Calculated properties

formula	space group	case	method	volume [Å³ per atom]	measured
CsLaTe₂	No. 160	-2.4% uniaxial deformation along [112̄0]	MACE-MPA-0+D3(BJ) (machine-learned potential)	42.1	-
BiAs	No. 160	-	r2SCANh	28.7	-
Mn₄Ni₅Al₃	No. 156	-	r2SCAN	12.3	-
C₅H₃Cl₂HgI₂P	No. 15	-	r2SCAN+D3(BJ)+SOC	21.0	-
Cu₃Ag₁₇	No. 1	-	r2SCAN	16.5	-
NiRhPd	Cm	-	r2SCAN	13.3	-
Cs₂VI₂Br₄	No. 139	-	r2SCAN+U+rVV10	35.8	-
GdCuHg2Cd12S16	I-42m	-	r2SCAN+rVV10	24.9	-
tetragonal CaMnO₃	-	-	r2SCAN+U	10.3	-
NaBaAg₂Te₄	No. 107	-	r2SCAN+rVV10	29.0	-
Sc3Cu4	I4/mmm	-	r2SCAN	16.3	-
NiAg2Cu4	R3m	at 10 GPa	EAM (force field)	12.6	-
B1 SrO	-	-	PET-MAD-S 1.6 (machine-learned potential)	17.2	volume = 14.99 Å³/atom (diffraction)
GaTi3O6	C2	-	r2SCAN+U	10.5	-
MgCu₂Al₅	No. 71	-	r2SCAN	15.4	-
Co	I4/mmm	-	PBEsol	10.7	Co (Fm-3m): volume = 11.17 Å³/atom (diffraction)
Na₃Mn₄F₁₂	No. 204	-	r2SCAN+U	13.2	-
BeZn₃Se₄	No. 215	-	HSE06	21.5	-
CsSrScF₆	No. 74	-	r2SCAN	18.7	-
cubic La₂O₃	-	-	r2SCANh	18.4	volume = 18.62 Å³/atom (diffraction)
Sc₅Cu₂Sb	No. 140	-	r2SCAN	20.5	-
Sc₂SbS₅	No. 12	-	r2SCAN+rVV10	23.1	-
CaZr2Ir2	I4/mmm	+1.5% biaxial strain in the (001) plane	LAK	23.4	-
Pd4Cu3In	P4/mmm	-	r2SCAN	14.2	-